DFT (r2SCAN) predicts that Ba3Sr4Ag4 (Immm) has a distance to the convex hull of 60 meV per atom, an E_coh of 2.41 eV atom⁻¹, a DOS at the Fermi level of 0.76 per eV per atom, a bare linear specific-heat coefficient γ_b of 19.8 mJ/(mol K²) and a density ρ of 4.56 g/cm^3.
DFT (r2SCAN) predicts that ZrTi2Ni4As4 (Pm) has a distance to the convex hull of 29 meV per atom, an E_coh of 4.88 eV atom⁻¹, a DOS at the Fermi level of 0.23 per eV per atom, a bare linear specific-heat coefficient γ_b of 6.1 mJ/(mol K²) and a density ρ of 7.21 g/cm^3.
DFT (r2SCAN) gives RbAu2F8 (P-1) a distance to the convex hull of 55 meV per atom, an E_coh of 2.85 eV atom⁻¹, a DOS at the Fermi level of 0.24 per eV per atom, a bare linear specific-heat coefficient γ_b of 6.2 mJ/(mol K²), a density ρ of 6.01 g/cm^3 and an E_form (SOC) of -1.552 eV atom⁻¹.
DFT (r2SCAN) gives MgAg4 (C2/m) a distance to the convex hull of 28 meV per atom, an E_coh of 2.71 eV atom⁻¹, a DOS at the Fermi level of 0.27 per eV per atom, a bare linear specific-heat coefficient γ_b of 3.20 mJ/(mol K²) and a density ρ of 8.64 g/cm^3.
r²SCAN+U predicts that Ba2FeO3F (P4/nmm) has a constant-volume heat capacity at 50 K of 35.0 J/(mol K), a constant-volume heat capacity at 100 K of 83.3 J/(mol K), a constant-volume heat capacity at 200 K of 132.3 J/(mol K), a constant-volume heat capacity at 298 K of 151.9 J/(mol K), a constant-volume heat capacity at 600 K of 168.0 J/(mol K) and a constant-volume heat capacity at 1000 K of 172.2 J/(mol K).
r²SCAN+rVV10 gives LaAc2ThBi4 (P2/m) a distance to the convex hull of 0.0 meV per atom, an E_coh of 4.72 eV atom⁻¹, a DOS at the Fermi level of 0.31 per eV per atom, a bare linear specific-heat coefficient γ_b of 5.84 mJ/(mol K²), a density ρ of 9.21 g/cm^3 and an E_form (SOC) of -1.154 eV atom⁻¹.
DFT (r2SCAN) gives BaGe7P12 (R-3) a constant-volume heat capacity at 50 K of 100 J/(mol K), a constant-volume heat capacity at 100 K of 228 J/(mol K), a constant-volume heat capacity at 200 K of 378 J/(mol K), a constant-volume heat capacity at 298 K of 436 J/(mol K), a constant-volume heat capacity at 600 K of 482 J/(mol K) and a constant-volume heat capacity at 1000 K of 492 J/(mol K).
r²SCAN+rVV10 gives SrMn2Sb2 (P-3m1) a vib. entropy (50 K) of 28.0 J/(mol K), a vib. entropy (100 K) of 79.0 J/(mol K), a vib. entropy (200 K) of 152.5 J/(mol K), a vib. entropy (298 K) of 199.5 J/(mol K), a vib. entropy (600 K) of 285.0 J/(mol K) and a vib. entropy (1000 K) of 348.5 J/(mol K).
PBEsol+DMFT predicts that niobium digermanide (NbGe2) (Fddd) has a γ of 2.850 mJ/(mol K²). Experiment gives NbGe2 (P6222) a Sommerfeld coefficient of 7.35 mJ/(mol K²) (by heat capacity, on a single crystal).
DFT (r2SCAN) predicts that Ni2ZnGa4 (R-3m) has a distance to the convex hull of 93 meV per atom, an E_coh of 3.39 eV atom⁻¹, a DOS at the Fermi level of 0.40 per eV per atom, a bare linear specific-heat coefficient γ_b of 6.65 mJ/(mol K²) and a density ρ of 7.05 g/cm^3.
PBEsol+DMFT predicts that a Pt5Ni(10-10) slab (P-62m) (12.2 Å thick) has a γ of 34.518 mJ/(mol K²).
DFT (r2SCAN) gives Cs5Au3H (I4/mcm) a constant-volume heat capacity at 50 K of 175.5 J/(mol K), a constant-volume heat capacity at 100 K of 193.5 J/(mol K), a constant-volume heat capacity at 200 K of 205.2 J/(mol K), a constant-volume heat capacity at 298 K of 213.3 J/(mol K), a constant-volume heat capacity at 600 K of 220.5 J/(mol K) and a constant-volume heat capacity at 1000 K of 223.2 J/(mol K).
PBEsol+DMFT gives SrCaNiGa (R3m) a γ of 8.484 mJ/(mol K²).
PBEsol+DMFT gives beta-cobalt (Co) a γ of 10.78 mJ/(mol K²). Measurements on Co (P63/mmc) find a Sommerfeld coefficient of 4.73 mJ/(mol K²) (low-temperature specific heat).
DFT (PBEsol) gives CaSb (P63/mmc) a lowest Γ-point phonon frequency excluding acoustic modes (imaginary reported as negative) of 57.22 cm^-1, an average linear CTE at 300 K of 16.02 ppm/°C, an in-plane (⊥ c) coefficient of linear thermal expansion at 300 K of 9.077 ppm/°C, a c-axis coefficient of thermal expansion (CTE) at 300 K of 29.91 ppm/°C, a mode-averaged Grüneisen parameter at T = 300 K of 1.534 and a heat capacity at 300 K under constant pressure of 49.34 J/(mol K).
r²SCAN+rVV10 predicts that Ba3Mn2S6 (I4/mmm) has a constant-volume heat capacity at 50 K of 88 J/(mol K), a constant-volume heat capacity at 100 K of 179 J/(mol K), a constant-volume heat capacity at 200 K of 242 J/(mol K), a constant-volume heat capacity at 298 K of 258 J/(mol K), a constant-volume heat capacity at 600 K of 271 J/(mol K) and a constant-volume heat capacity at 1000 K of 273 J/(mol K).
DFT (r2SCAN) gives Ti2NbAlB8 (P6/mmm) a distance to the convex hull of 34 meV per atom, an E_coh of 6.48 eV atom⁻¹, a DOS at the Fermi level of 0.22 per eV per atom, a bare linear specific-heat coefficient γ_b of 6.2 mJ/(mol K²) and a density ρ of 4.80 g/cm^3.
PBEsol+DMFT gives YFeC (P4/nmm) a γ of 7.989 mJ/(mol K²).
DFT (r2SCAN) gives Ti4W2Ga3C3 (C2/c) a distance to the convex hull of 0.0 meV per atom, an E_coh of 6.16 eV atom⁻¹, a DOS at the Fermi level of 0.31 per eV per atom, a bare linear specific-heat coefficient γ_b of 8.9 mJ/(mol K²), a density ρ of 8.38 g/cm^3 and an E_form (SOC) of -0.651 eV atom⁻¹.
DFT (r2SCAN) predicts that Ce5Si3 (I4/mcm) has a distance to the convex hull of 0.0 meV per atom, an E_coh of 4.87 eV atom⁻¹, a DOS at the Fermi level of 1.16 per eV per atom, a bare linear specific-heat coefficient γ_b of 21.84 mJ/(mol K²) and a density ρ of 6.52 g/cm^3. Measurements on it find a Sommerfeld coefficient of 1248 mJ/(mol K²) (low-temperature value) and a density of 6.079 g/cm³ (X-ray).
r²SCAN+rVV10 gives RuSb4 (C2/c) a distance to the convex hull of 97 meV per atom, an E_coh of 3.66 eV atom⁻¹, a DOS at the Fermi level of 0.03 per eV per atom, a bare linear specific-heat coefficient γ_b of 0.40 mJ/(mol K²), a density ρ of 7.44 g/cm^3 and an E_form (SOC) of -0.080 eV atom⁻¹.
DFT (r2SCAN) gives CePt2B (P6222) a distance to the convex hull of 0.0 meV per atom, an E_coh of 6.37 eV atom⁻¹, a DOS at the Fermi level of 0.36 per eV per atom, a bare linear specific-heat coefficient γ_b of 3.36 mJ/(mol K²) and a density ρ of 12.99 g/cm^3.
r²SCAN+rVV10 predicts that K2U2TiSe6 (C2/m) has a distance to the convex hull of 33 meV per atom, an E_coh of 4.72 eV atom⁻¹, a DOS at the Fermi level of 0.23 per eV per atom, a bare linear specific-heat coefficient γ_b of 6.1 mJ/(mol K²), a density ρ of 5.43 g/cm^3 and an E_form (SOC) of -1.532 eV atom⁻¹.
DFT (r2SCAN) gives Sc4In3Sn (Pmma) a distance to the convex hull of 62 meV per atom, an E_coh of 3.86 eV atom⁻¹, a DOS at the Fermi level of 0.63 per eV per atom, a bare linear specific-heat coefficient γ_b of 11.84 mJ/(mol K²), a density ρ of 5.97 g/cm^3 and an E_form (SOC) of -0.541 eV atom⁻¹.